Computed values

At the r2SCAN level, Sc3SnC (space group Pm-3m) shows an intraband plasma frequency Ω<sub>p</sub> of 3.0 eV, a Fermi-surface rms of the electron group velocity of 0.35 ×10⁶ m/s, a logarithmic average phonon frequency ω<sub>log</sub> of 28 meV, an α²F(ω)/ω-weighted RMS phonon energy of 34 meV, a product λ⟨ω²⟩ of electron-phonon coupling strength and mean-square phonon energy of 220 meV² and a phonon energy at 50% of the integrated e-ph coupling strength λ of 27 meV.
At the r2SCAN level, cubic Ho-Pd-Ga compound Ho4PdGa12 (space group Im-3m, no. 229) shows an intraband plasma frequency Ω<sub>p</sub> of 3.6 eV, a Fermi-surface rms of the electron group velocity of 0.66 ×10⁶ m/s, a logarithmic average phonon frequency ω<sub>log</sub> of 13 meV, an α²F(ω)/ω-weighted RMS phonon energy of 16 meV, a product λ⟨ω²⟩ of electron-phonon coupling strength and mean-square phonon energy of 76 meV² and a phonon energy at 50% of the integrated e-ph coupling strength λ of 14 meV.
According to PBEsol + SOC, Ba<sub>2</sub>Sb (space group I4/mmm) has a ħω_p,a of 2.6 eV and a plasma frequency ω<sub>p</sub> along c of 0.63 eV.
At the r2SCAN level, RhLaBN (space group P4/nmm) shows a ħω_p,a of 4.0 eV and a plasma frequency ω<sub>p</sub> along c of 3.7 eV.
According to PBEsol + SOC, Zn<sub>2</sub>PtMg (space group I4/mmm) has an intraband plasma frequency Ω<sub>p</sub> of 6.4 eV, a Fermi-surface rms of the electron group velocity of 1.00 ×10⁶ m/s, a logarithmic average phonon frequency ω<sub>log</sub> of 12 meV, an α²F(ω)/ω-weighted RMS phonon energy of 16 meV, a product λ⟨ω²⟩ of electron-phonon coupling strength and mean-square phonon energy of 69 meV² and a phonon energy at 50% of the integrated e-ph coupling strength λ of 11 meV.
At the PBEsol + SOC level, Ir<sub>2</sub>RhSc<sub>4</sub> (space group R-3m) shows an intraband plasma frequency Ω<sub>p</sub> of 3.4 eV, a Fermi-surface rms of the electron group velocity of 0.38 ×10⁶ m/s, a logarithmic average phonon frequency ω<sub>log</sub> of 17 meV, an α²F(ω)/ω-weighted RMS phonon energy of 21 meV, a product λ⟨ω²⟩ of electron-phonon coupling strength and mean-square phonon energy of 110 meV² and a phonon energy at 50% of the integrated e-ph coupling strength λ of 18 meV.
At the r2SCAN level, Lu4Ir7Ge6 (space group Im-3m) shows an intraband plasma frequency Ω<sub>p</sub> of 2.7 eV, a Fermi-surface rms of the electron group velocity of 0.39 ×10⁶ m/s, a density of states at the Fermi level for both spins of 0.30 per eV per atom, an electron-phonon coupling strength of 0.22, a λ<sub>tr</sub> of 0.25 and a median phonon energy weighted by α_tr²F(ω)/ω of 16 meV.
At the r2SCAN level, Ba3Ge5 (space group Cmcm) shows an intraband plasma frequency Ω<sub>p</sub> of 2.2 eV, a Fermi-surface rms of the electron group velocity of 0.36 ×10⁶ m/s, a density of states at the Fermi level for both spins of 0.43 per eV per atom, an electron-phonon coupling strength of 0.49, a λ<sub>tr</sub> of 0.50 and a median phonon energy weighted by α_tr²F(ω)/ω of 12 meV.
At the r2SCAN level, La5BiTe4 (space group I4/mmm) shows an intraband plasma frequency Ω<sub>p</sub> of 4.2 eV, a Fermi-surface rms of the electron group velocity of 0.63 ×10⁶ m/s, a logarithmic average phonon frequency ω<sub>log</sub> of 9.4 meV, an α²F(ω)/ω-weighted RMS phonon energy of 11 meV, a product λ⟨ω²⟩ of electron-phonon coupling strength and mean-square phonon energy of 41 meV² and a phonon energy at 50% of the integrated e-ph coupling strength λ of 9.4 meV.
At the r2SCAN level, Pd<sub>3</sub>Te<sub>2</sub> (space group R32) shows a ħω_p,a of 3.7 eV and a plasma frequency ω<sub>p</sub> along c of 3.8 eV.
At the r2SCAN level, Ag<sub>2</sub>SrGe<sub>2</sub> (space group I4/mmm) shows an intraband plasma frequency Ω<sub>p</sub> of 5.3 eV, a Fermi-surface rms of the electron group velocity of 0.89 ×10⁶ m/s, a logarithmic average phonon frequency ω<sub>log</sub> of 12 meV, an α²F(ω)/ω-weighted RMS phonon energy of 15 meV, a product λ⟨ω²⟩ of electron-phonon coupling strength and mean-square phonon energy of 79 meV² and a phonon energy at 50% of the integrated e-ph coupling strength λ of 13 meV.
At the r2SCAN level, CrB-type YGe shows an intraband plasma frequency Ω<sub>p</sub> of 3.9 eV, a Fermi-surface rms of the electron group velocity of 0.54 ×10⁶ m/s, a density of states at the Fermi level for both spins of 0.44 per eV per atom, an electron-phonon coupling strength of 0.32, a λ<sub>tr</sub> of 0.37 and a median phonon energy weighted by α_tr²F(ω)/ω of 18 meV.
At the r2SCAN level, delta′-NbN (space group P6<sub>3</sub>/mmc) shows an intraband plasma frequency Ω<sub>p</sub> of 3.1 eV, a Fermi-surface rms of the electron group velocity of 0.48 ×10⁶ m/s, a density of states at the Fermi level for both spins of 0.17 per eV per atom, an electron-phonon coupling strength of 0.18, a λ<sub>tr</sub> of 0.18 and a median phonon energy weighted by α_tr²F(ω)/ω of 32 meV. Measurements on NbN (Fm-3m) find a plasma energy of 9.15 eV (film, Drude-Lorentz fit to a published dielectric function). Measurements on NbN (phase not stated) find an electron–phonon coupling constant of 0.95 (femtosecond pump-probe reflectivity).